When BeZnSi2P4 (I-4) is calculated with DFT-r2SCAN, the largest phonon frequency in the Brillouin zone is 575 cm⁻¹, the highest LO phonon frequency at Γ is 575 cm⁻¹, the mean vibrational frequency is 332 cm⁻¹, the equivalent Debye temperature for the first phonon frequency moment is 637 K, the widest phononic band gap is 49 cm⁻¹ and the zero-point vibrational energy (ZPVE) is 61.8 meV atom⁻¹.

We ran DFT-r2SCAN on BaZrO3 (R-3c) and found that its largest phonon frequency in the Brillouin zone is 799 cm⁻¹, its mean vibrational frequency is 279 cm⁻¹, its equivalent Debye temperature for the first phonon frequency moment is 536 K, its widest phononic band gap is 148 cm⁻¹, its zero-point vibrational energy (ZPVE) is 51.9 meV atom⁻¹ and its cV(298 K) is 0.377 J/g·K. In experiments on BaZrO3 (Pm-3m), the Debye temperature is 544 K (from elastic constants, ultrasonic pulse echo).

When tetragonal MoO₂ is calculated with r2SCAN+U (remark: may be too low, without LO-TO splitting), the largest phonon frequency in the Brillouin zone is 617 cm⁻¹.

We ran DFT-r2SCAN on SrCaO₂ (I4₁/amd) and found that its largest phonon frequency in the Brillouin zone is 527 cm⁻¹, its highest LO phonon frequency at Γ is 527 cm⁻¹, its mean vibrational frequency is 252 cm⁻¹, its equivalent Debye temperature for the first phonon frequency moment is 483 K, its widest phononic band gap is 0 cm⁻¹ and its zero-point vibrational energy (ZPVE) is 46.8 meV atom⁻¹.

When double perovskite Sr₂CuTeO₆ is calculated with DFT-r2SCAN, the largest phonon frequency in the Brillouin zone is 727 cm⁻¹, the highest LO phonon frequency at Γ is 723 cm⁻¹, the mean vibrational frequency is 316 cm⁻¹, the equivalent Debye temperature for the first phonon frequency moment is 606 K, the widest phononic band gap is 86 cm⁻¹ and the zero-point vibrational energy (ZPVE) is 58.7 meV atom⁻¹. In the lab, it shows a Debye temperature of 381 K (polycrystal, calorimetric, T^3 term of the heat capacity below 10 K).

When Gd₂CBr (P6₃/mmc) is calculated with DFT-r2SCAN, the largest phonon frequency in the Brillouin zone is 421 cm⁻¹, the mean vibrational frequency is 179 cm⁻¹, the equivalent Debye temperature for the first phonon frequency moment is 343 K, the widest phononic band gap is 159 cm⁻¹, the zero-point vibrational energy (ZPVE) is 33.3 meV atom⁻¹ and the cV(298 K) is 0.226 J/g·K.

When SrSi₆N₈ (Imm2) is calculated with DFT-r2SCAN, the largest phonon frequency in the Brillouin zone is 1177 cm⁻¹, the highest LO phonon frequency at Γ is 1177 cm⁻¹, the mean vibrational frequency is 561 cm⁻¹, the equivalent Debye temperature for the first phonon frequency moment is 1076 K, the widest phononic band gap is 31 cm⁻¹ and the zero-point vibrational energy (ZPVE) is 104.4 meV atom⁻¹.

When PtAlCrO₆ (P4₂nm) is calculated with DFT-r2SCAN (remark: may be too low, without LO-TO splitting), the largest phonon frequency in the Brillouin zone is 782 cm⁻¹.

We ran DFT-r2SCAN on WSb2O6 (P21) and found that its largest phonon frequency in the Brillouin zone is 982 cm⁻¹, its highest LO phonon frequency at Γ is 982 cm⁻¹, its mean vibrational frequency is 348 cm⁻¹, its equivalent Debye temperature for the first phonon frequency moment is 667 K, its widest phononic band gap is 7 cm⁻¹ and its zero-point vibrational energy (ZPVE) is 64.7 meV atom⁻¹.

We ran r2SCAN+rVV10 on SnSe (I4/m) and found that its largest phonon frequency in the Brillouin zone is 216 cm⁻¹ and its highest LO phonon frequency at Γ is 210 cm⁻¹.

When AgCO₂ (P2₁/c) is calculated with DFT-r2SCAN, the largest phonon frequency in the Brillouin zone is 1664 cm⁻¹, the highest LO phonon frequency at Γ is 1664 cm⁻¹, the mean vibrational frequency is 507 cm⁻¹, the equivalent Debye temperature for the first phonon frequency moment is 972 K, the widest phononic band gap is 422 cm⁻¹ and the zero-point vibrational energy (ZPVE) is 94.3 meV atom⁻¹.

When Ca₃Ru₂O₇ (Cmc2₁) is calculated with DFT-r2SCAN (remark: may be too low, without LO-TO splitting), the largest phonon frequency in the Brillouin zone is 629 cm⁻¹.

We ran r2SCAN+rVV10 on Cs2UO2Cl4 (C2/m) and found that its largest phonon frequency in the Brillouin zone is 938 cm⁻¹, its highest LO phonon frequency at Γ is 938 cm⁻¹, its mean vibrational frequency is 183 cm⁻¹, its equivalent Debye temperature for the first phonon frequency moment is 350 K, its widest phononic band gap is 532 cm⁻¹ and its zero-point vibrational energy (ZPVE) is 34.0 meV atom⁻¹.

When AuF3 (R-3c) is calculated with DFT-r2SCAN, the largest phonon frequency in the Brillouin zone is 532 cm⁻¹, the highest LO phonon frequency at Γ is 532 cm⁻¹, the mean vibrational frequency is 210 cm⁻¹, the equivalent Debye temperature for the first phonon frequency moment is 403 K, the widest phononic band gap is 20 cm⁻¹ and the zero-point vibrational energy (ZPVE) is 39.1 meV atom⁻¹.

When GeB₃ (Imma) is calculated with DFT-r2SCAN, the largest phonon frequency in the Brillouin zone is 1051 cm⁻¹, the highest LO phonon frequency at Γ is 1050 cm⁻¹, the mean vibrational frequency is 575 cm⁻¹, the equivalent Debye temperature for the first phonon frequency moment is 1103 K, the widest phononic band gap is 36 cm⁻¹ and the zero-point vibrational energy (ZPVE) is 106.9 meV atom⁻¹.

When Mg₃Ta₆O₁₁ (P-3m1) is calculated with DFT-r2SCAN, the largest phonon frequency in the Brillouin zone is 728 cm⁻¹, the highest LO phonon frequency at Γ is 726 cm⁻¹, the mean vibrational frequency is 357 cm⁻¹, the equivalent Debye temperature for the first phonon frequency moment is 685 K, the widest phononic band gap is 0 cm⁻¹ and the zero-point vibrational energy (ZPVE) is 66.4 meV atom⁻¹.